Simulation summary

C1 Li3 N5 in R3m, #160 was studied in r2SCAN, where its ΔE<sub>f</sub> equals -0.44 eV atom⁻¹.
Within r2SCAN, Ge1 Pb1 S3 in P2<sub>1</sub>/c, #14 is found to have a ΔE<sub>f</sub> of -0.53 eV atom⁻¹.
Experimentally, TiAl (P4/mmm) has a formation enthalpy of -72.7 kJ/mol, or -0.377 eV per atom. Within PBE, γ-TiAl in P4/mmm, #123 is found to have a ΔE<sub>f</sub> of -0.41 eV atom⁻¹.
As1 H1 O2 in P2<sub>1</sub>/c, #14 was studied in r2SCAN+D4, where its ΔE<sub>f</sub> equals -1.17 eV atom⁻¹.
NaHgBi in F-43m was studied in r2SCAN, where its ΔE<sub>f</sub> equals -0.29 eV atom⁻¹.
Within r2SCAN+rVV10, Li1 Rb1 S2 Zn1 in I-4m2, #119 is found to have a ΔE<sub>f</sub> of -1.33 eV atom⁻¹.
Al3PAs2 in P3m1 was studied in LDA (remark: doubtful: it includes the strain energy of another functional's geometry), where its ΔE<sub>f</sub> equals -0.50 eV atom⁻¹.
Within r2SCAN+rVV10, SrHfSeS2 in Pnma is found to have a ΔE<sub>f</sub> of -2.04 eV atom⁻¹.
Within r2SCAN, LaRu2Ga3 in P6/mmm is found to have a ΔE<sub>f</sub> of -0.53 eV atom⁻¹.
Within rVV10, Mo2 Nb1 Te8 Ti1 in Pmm2, #25 is found to have a ΔE<sub>f</sub> of -0.29 eV atom⁻¹.
Within r2SCAN+rVV10, Rb4Ru3Cl12 in R-3m is found to have a ΔE<sub>f</sub> of -1.49 eV atom⁻¹.
Experiment gives MgSe (NaCl type (B1), Fm-3m) a formation enthalpy of -272 kJ/mol (298 K). zinc-blende MgSe was studied in PBE, where its ΔE<sub>f</sub> equals -1.25 eV atom⁻¹.